Computed values

Within PBEsol, anti-NiAs-type niobium mononitride is found to have a resistivity times mean free path, ρλ (mean over directions) of 20.70 10⁻¹⁶ Ω m², a resistivity times mean free path, ρλ (in the basal plane) of 24.11 10⁻¹⁶ Ω m², a resistivity times mean free path, ρλ (along c) of 16.15 10⁻¹⁶ Ω m², a Poisson's ratio (Hill average) of 0.243, a longitudinal speed of sound in a polycrystal of 8.575 km/s and a transverse speed of sound in a polycrystal of 4.998 km/s. Experiment gives NbN (hexagonal epsilon-NbN, P63/mmc) a Poisson's ratio of 0.272 (ceramic, 300 K, ultrasonic interferometry), a longitudinal speed of sound of 8.77 km/s (ceramic, 300 K, ultrasonic interferometry) and a transverse speed of sound of 4.91 km/s (ceramic, 300 K, ultrasonic interferometry).

Within PBE, CsIrSn4 (space group I4/mcm) is found to have a magnetic moment of 0.0 μB/atom.

CdPb3 (space group Pm-3m) was studied in PBEsol, where its volume equals 28 Å³/atom.

Within r²SCAN, RbIrPbH6 (space group P3m1) is found to have a formation energy of -0.2 eV/atom.

Within HSE06, SiP (space group C2/m) is found to have a calculated band gap of 1.6 eV. Experiment gives SiP (Cmc21) a band gap of 1.71 eV.

Within r²SCAN, LiLaTc2O6 (space group R32) is found to have a magnetic moment of 0.0 μB/atom.

Within vdW-DF2, CaC2-type barium peroxide (remark: without LO-TO splitting) is found to have a highest zone-center phonon of 775 cm-1. Experimentally, it has a highest zone-centre phonon of 843 cm⁻¹ (powder, Raman).

GdAuSn (space group F-43m) was studied in r²SCAN, where its density equals 10.23 g/cm³, its energy above competing phases equals -158 meV/atom and its cohesive energy equals 4.48 eV/atom.

Within PET-OMat-S+D3(BJ) (machine-learned potential), Sn2S3Se (space group Pm) is found to have a volume of 24 Å³/atom.

cubic lithium bismuthide (space group Fm-3m) was studied in r2SCAN+D3(BJ), where its volume equals 18 Å³/atom.

The (0 0 1) surface of IrPt4 (space group I4/m) (thickness t = 3.9 Å) was studied in LDA, where its calculated band gap equals 0.0 eV.

BeB2N2 (space group R-3m) was studied in r²SCAN, where its volume equals 7 Å³/atom.

ScOs2B3 (space group Cmcm) was studied in r²SCAN, where its density equals 11.86 g/cm³, its cohesive energy equals 7.04 eV/atom and its states at Fermi level equals 0.18 per eV per atom.

Within PBEsol, Pt2CuAl (space group P4/mmm) is found to have a density of states within about 0.2 eV of the Fermi level of 0.192 states/eV per atom, a mean Fermi velocity of 6.226 10⁵ m/s, a shear modulus (Hill average) of 93.54 GPa, a Young's modulus (Hill average) of 246.1 GPa, an elastic constant C11 of 331.6 GPa and an elastic constant C12 of 159.5 GPa.

Cu2GeSe3 (copper germanium selenide) (space group P3) was studied in r²SCAN, where its volume equals 22 Å³/atom. When Cu2GeSe3 (Cc) is measured, the volume is 21.48 Å³/atom (293 K, diffraction).

K2Ni2VS4 (space group P42/mcm) was studied in r²SCAN, where its formation energy equals -1.1 eV/atom.

Sc2Rh5CuB2 (space group I4/mmm) was studied in r²SCAN, where its calculated band gap equals 0.0 eV.

Within r2SCAN+rVV10, CdTe (cadmium telluride) (space group P-3m1) is found to have a magnetic moment of 0.0 μB/atom.

Within at 0 K, r2SCAN, alpha-beryllium sulphate is found to have a largest clamped Pockels coefficient r of 0.69 pm/V, a largest clamped n³r over the permittivity along the field of 0.58 pm/V and a clamped n³r in the best direction of 2.5 pm/V.

Within LDA, SiC (silicon carbide) (space group P-6m2) (ε_biax = -0.5% in the (0001) plane) is found to have a volume of 13 Å³/atom. As measured, unstrained SiC (R3m) has a volume of 10.35 Å³/atom (diffraction).

PbNb2CCl2 (space group P-3m1) was studied in r2SCAN+rVV10, from the optical spectrum, where its plasma energy of the free electrons equals 5.21 eV.

RbTlWO4 (space group C2/c) was studied in r²SCAN, where its density equals 6.27 g/cm³, its energy above competing phases equals 2 meV/atom and its cohesive energy equals 5.23 eV/atom.

Within r²SCAN, FeB-type lanthanum monosilicide is found to have a density of 5.35 g/cm³ and a cohesive energy of 5.10 eV/atom. Experiment gives it a density of 5.386 g/cm³ (orthorhombic, X-ray density).

WTaGe2Si2 (space group P4mm) was studied in r²SCAN, where its volume equals 15 Å³/atom.

Within r2SCAN+rVV10, BaBiPo2Te (space group P4/nmm) is found to have a volume of 38 Å³/atom.

Within PBE, 0.2% Ta-doped Cu with 200 nm grains and Σ5(100) twist GBs is found to have a segregation energy of -0.638 eV.

Within r2SCAN, from the optical spectrum, TiAl3-type TaPd3 is found to have a plasma energy of the free electrons of 4.55 eV.

Within PBEsol, Ni3Si (trinickel silicide) (space group Pm-3m) is found to have a mean Fermi velocity of 1.664 10⁵ m/s, a Drude plasma energy (mean over directions) of 1.829 eV and a resistivity times mean free path, ρλ (mean over directions) of 24.65 10⁻¹⁶ Ω m².

Within PBE, w-boron nitride (ε_biax = -0.8% in the (11-20) plane) is found to have a calculated smallest direct gap of 8.273 eV. Experimentally, BN (hexagonal (layered), P63/mmc) has a smallest direct gap of 6.42 eV (film, 300 K, photocurrent excitation spectroscopy).

Within r²SCAN, Mn8Zn5Al3 (space group I4/mmm) is found to have a largest atomic moment of 3.61 μB, a magnetisation of 1.46 T, a size of the spin polarisation at Fermi level of 41 % and a lead of parallel spins over the best other order of 25 meV per magnetic atom.

Within PBEsol, Zr2Ni (space group I4/mcm) is found to have a lattice constant a of 6.421 Å, a lattice constant c of 5.147 Å, a density of 7.547 g/cm³, a mean distance to the nearest neighbour of 2.675 Å, a shortest distance from Ni to its first shell of neighbours of 2.574 Å and a longest distance from Ni to its first shell of neighbours of 2.726 Å. When Zr2Ni (I4/mcm) is measured, a = 6.483, c = 5.267 Å (CuAl2 (C16) type, 298 K) and the density is 7.234 g/cm³ (single crystal, 293 K).

PbMgSe2 (space group R-3m) was studied in rev-vdW-DF2, where its magnetic moment equals 0.0 μB/atom.